r²SCAN predicts that Fe4Rh3Pd in P4/nmm has a ΔE<sub>f</sub> of -0.20 eV/atom.
r²SCAN predicts that RuSi in F-43m, #216 has a ΔE<sub>f</sub> of 0.26 eV/atom. When RuSi (phase not stated) is measured, the formation enthalpy is -84.098 kJ/mol, or -0.43581 eV/atom.
PBEsol gives Al<sub>4</sub>B<sub>2</sub>N<sub>2</sub>As<sub>3</sub>P in P1, #1 a ΔE<sub>f</sub> of -0.47 eV/atom.
r2SCANh predicts that trirutile-type Ta<sub>2</sub>NiO<sub>6</sub> has a ΔE<sub>f</sub> of -2.78 eV/atom.
r²SCAN gives ZrSc<sub>3</sub>C<sub>2</sub>Se<sub>2</sub> in P3m1, #156 a ΔE<sub>f</sub> of -1.38 eV/atom.
HSE06 predicts that chalcopyrite GaAgSe<sub>2</sub> in I-42d, #122 has a ΔE<sub>f</sub> of -0.58 eV/atom. Measurements on it find a formation enthalpy of -239.4 kJ/mol, or -0.6203 eV/atom (298 K, EMF).
PBEsol predicts that SrAgO2 in Cmmm has a ΔE<sub>f</sub> of -1.52 eV/atom.
r2SCANh predicts that Sn<sub>7</sub>CrSr<sub>8</sub>O<sub>24</sub> in P-1, #2 has a ΔE<sub>f</sub> of -2.49 eV/atom.
PET-OMAD-S (machine-learned potential) gives In<sub>3</sub>Tl<sub>5</sub>Te<sub>4</sub> in P3m1, #156 a ΔE<sub>f</sub> of -0.20 eV/atom.
BEEF-vdW predicts that CuY<sub>3</sub>O in Cmcm, #63 (remark: doubtful: it includes the strain energy of another functional's geometry) has a ΔE<sub>f</sub> of -1.30 eV/atom.
r²SCAN predicts that Cu3Sc2(SeO3)6 in P21/c has a ΔE<sub>f</sub> of -1.34 eV/atom.
revPBE gives Ca2MgSi2O7 in P-421m a ΔE<sub>f</sub> of -2.82 eV/atom. In the lab, Ca2MgSi2O7 (P-421m) shows a formation enthalpy of -3864.8 kJ/mol, or -3.338 eV/atom (akermanite, 298 K).
vdW-DF2 predicts that PbSiO3 in P2/c has a ΔE<sub>f</sub> of -2.37 eV/atom. Experiment gives it a formation enthalpy of -273.83 kcal/mol (alamosite).
r²SCAN predicts that GaCo<sub>2</sub>Y<sub>2</sub> in Cmmm, #65 has a ΔE<sub>f</sub> of -0.32 eV/atom.
r2SCAN+rVV10 gives a random alloy of Hf0.233Ti0.767S3 in P21/m a ΔE<sub>f</sub> of -1.21 eV/atom.
LDA gives a sheet of CoSe a ΔE<sub>f</sub> of -0.14 eV/atom.
r2SCAN+U+rVV10 predicts that V<sub>2</sub>O<sub>3</sub>F<sub>3</sub> in Cm, #8 has a ΔE<sub>f</sub> of -2.59 eV/atom.
optB88-vdW predicts that Heusler AlHfNi<sub>2</sub> has a ΔE<sub>f</sub> of -0.65 eV/atom. In experiments on it, the formation enthalpy is -232.8 kJ/mol (high-temperature direct synthesis calorimetry).
r2SCAN+rVV10 predicts that ThGd<sub>2</sub>CaAs<sub>4</sub> in R-3m, #166 has a ΔE<sub>f</sub> of -1.62 eV/atom.
r²SCAN predicts that GaCrB<sub>2</sub>O<sub>6</sub> in R-3, #148 has a ΔE<sub>f</sub> of -2.43 eV/atom.
LDA predicts that Co<sub>3</sub>V<sub>2</sub> in I4/mmm, #139 has a ΔE<sub>f</sub> of -0.15 eV/atom.
r²SCAN predicts that AlScCu<sub>2</sub>S<sub>4</sub> in I-42m, #121 has a ΔE<sub>f</sub> of -1.18 eV/atom.
PBEsol predicts that In<sub>2</sub>Ag<sub>2</sub>MgLa in P-3m1, #164 has a ΔE<sub>f</sub> of -0.34 eV/atom.
r2SCAN+U predicts that CoBiSrSbO<sub>6</sub> in Pbca, #61 has a ΔE<sub>f</sub> of -1.91 eV/atom.
PET-OMat-S+D3(BJ) (machine-learned potential) gives Al3P2As in P-4m2 a ΔE<sub>f</sub> of -0.52 eV/atom.
HSE06 predicts that FeScC<sub>2</sub> in Amm2, #38 (remark: doubtful) has a ΔE<sub>f</sub> of -0.15 eV/atom.
r²SCAN predicts that Hf2TiTaN in P4/mmm has a ΔE<sub>f</sub> of -0.77 eV/atom.
SevenNet-l3i5+D3(BJ) (machine-learned potential) predicts that C<sub>14</sub>H<sub>20</sub>CuF<sub>12</sub>N<sub>2</sub>O<sub>2</sub> in P2/c, #13 has a ΔE<sub>f</sub> of -0.72 eV/atom.
r²SCAN predicts that AgMg<sub>16</sub>Sr<sub>2</sub> in R3m, #160 has a ΔE<sub>f</sub> of -0.05 eV/atom.
r2SCAN+U predicts that CoCuLa<sub>2</sub>O<sub>6</sub> in P2<sub>1</sub>/c, #14 has a ΔE<sub>f</sub> of -2.45 eV/atom.
r²SCAN predicts that a random mixed crystal of SrZr<sub>0.125</sub>Hf<sub>0.875</sub>O<sub>3</sub> in Pnma, #62 has a ΔE<sub>f</sub> of -3.64 eV/atom.
r2SCAN+U gives PuCdMg<sub>2</sub>O<sub>6</sub> in R3, #146 a ΔE<sub>f</sub> of -2.48 eV/atom.